monoclinic AgGaSTe (Cc, no. 9)
functional: DFT-HSE06
lowest optical phonon at the zone centre (negative if imaginary): 35.93 cm⁻¹

cubic ordered Mg0.25Hg0.75Se (P-43m, no. 215), n-type conduction
functional: r²SCAN+SOC
remark: The undoped crystal's own electrons and holes change the coefficient by 10 μV/K or more up to 10¹⁸ per cm³ at 600 K and up to 10¹⁹ at 900 K, and the second set's often at heavier doping and lower temperature too. Those values hang on the gap, and on giving electrons and holes the same relaxation time. r2SCAN usually makes a gap too narrow. HSE06 gives these bands a gap of 0.65 eV
highest power factor over relaxation time (300 K): 0.70 ×10¹⁰ W/(m K² s)
highest power factor over relaxation time (600 K): 2.1 ×10¹⁰ W/(m K² s)
highest power factor over relaxation time (900 K): 4.3 ×10¹⁰ W/(m K² s)

tetragonal strontium molybdate (001) covered by orthorhombic silicon disulfide (010)
functional: r²SCAN+rVV10 with HSE06 band edges
valence offset (film less substrate): 0.94 eV
conduction offset (film less substrate): -0.37 eV

Cr3Ge on InGaAs2(001)
functional: r²SCAN with HSE06 band edges
remark: this method failed its lab check
electron barrier: -0.04 eV
hole barrier: 0.56 eV

tetragonal HfCo2RuB (P4/mmm, no. 123)
functional: DFT-r2SCAN
colour CIELAB (L*): 77
colour CIELAB (a*): -1
colour CIELAB (b*): -1
colour CIELAB (C*): 2

1L h-BN on a hafnium(10-10) electrode
functional: r²SCAN+rVV10
unrelaxed work of separation: 1.244 J/m²
spacing: 2.406 Å
work function of the contact: 3.985 eV
change of vacuum level on adding the sheet: -0.810 eV

cubic Cr2GeS4 (Fd-3m, no. 227)
functional: DFT-r2SCAN
theoretical band gap: 0.00 eV

lepidocrocite (FeO2H) (Cmcm)
functional: r²SCAN+U
electron mass (along a): 1.2 m_e
electron mass (along b): 14 m_e

rhombohedral In2Al2Sb3As (R3m, no. 160)
functional: CAM-B3LYP+SOC
theoretical band gap: 2.30 eV

hexagonal ScZnAl (P63/mmc, no. 194)
functional: DFT-r2SCAN
plasma frequency: 5.08 eV
rms Fermi velocity: 5.64 ×10⁵ m/s
resistivity times mean free path: 11.3 ×10⁻¹⁶ Ω m²
lowest plasma frequency: 4.80 eV
highest plasma frequency: 5.61 eV
resistivity times mean free path along best axis: 9.67 ×10⁻¹⁶ Ω m²

Ce4Mg7Ge6 (C2/m)
functional: DFT-r2SCAN
mean Bader basin volume (Ce): 23.9 Å³
mean Bader basin volume (Mg): 7.5 Å³
mean Bader basin volume (Ge): 41.2 Å³

orthorhombic Ba2Bi2O5 (Pnma, no. 62)
functional: DFT-HSE06
theoretical band gap: 3.24 eV

Ag3Cr(NH3)6(CN)6·2H2O (P-1)
functional: r²SCAN+rVV10
bulk over shear modulus: 3.22
longitudinal sound speed: 3.46 km/s
transverse sound speed: 1.62 km/s
mean sound speed: 1.83 km/s
Debye temperature: 252 K
minimum lattice thermal conductivity: 0.80 W/(m K)

trigonal NaMgBiI6 (P312, no. 149)
functional: MACE-MPA-0 (machine-learned potential)
volume: 41.8 Å³/atom

(11-20)-oriented hexagonal Mg3Pd surface (P63/mmc, no. 194), 6.9 Å film
functional: SevenNet-0 (machine-learned potential)
surface energy: 0.67 J/m2

tetragonal RbHgP (P4/nmm, no. 129)
functional: DFT-PBEsol
remark: without LO-TO splitting
highest zone-center phonon frequency: 229 cm-1

diamond (C), substitutional Mg complexed with substitutional S
functional: DFT-HSE06
net spin moment (charge +1): 1 μB
net spin moment (charge 0): 0 μB
net spin moment (charge -2): 0 μB

orthorhombic Pt5Al3 (Cmmm, no. 65)
functional: PET-OMAD-S (machine-learned potential)
remark: without LO-TO splitting
highest zone-center phonon frequency: 366 cm-1

orthorhombic Al2Cu (Pmmm, no. 47)
functional: r²SCAN-L
remark: doubtful: it relaxed to a cell whose proportions differ from the given one's by over 8%
volume: 14.2 Å³/atom
experiment: Al2Cu (I4/mcm): volume 14.96 Å³/atom (diffraction)

monoclinic In3AlSb2Te6 (C2/m, no. 12)
functional: DFT-PBEsol
formation energy: -0.20 eV/atom

(0 0 1)-oriented monoclinic C6H12N2NiO6 surface (P21, no. 4), outermost layer H, subsurface OH2 (out of CONH3), C (out of CH), COH, H (out of CH), CNH (out of CONH3) and O, from the bulk band edges
functional: DFT-HSE06
surface ionization energy: 5.71 eV

Re(0001) on SrMoO4(112) (scheelite structure)
functional: r²SCAN+rVV10
remark: this method failed a lab check: a work of adhesion's change between two substrates
work of separation: 1.01 J/m²
work of adhesion (at most twice the metal's surface energy): 1.01 J/m²
contact angle: 133 degrees

trigonal ErH3 (P-3c1, no. 165), p-type conduction
functional: DFT-HSE06
highest power factor over relaxation time (300 K): 2.4 ×10¹⁰ W/(m K² s)
highest power factor over relaxation time (600 K): 6.7 ×10¹⁰ W/(m K² s)
highest power factor over relaxation time (900 K): 12 ×10¹⁰ W/(m K² s)

orthorhombic Cs3TaS2Se2 (Fmm2, no. 42), +2% biaxial strain in the (001) plane
functional: DFT-HSE06
remark: without LO-TO splitting
highest zone-center phonon frequency: 436 cm-1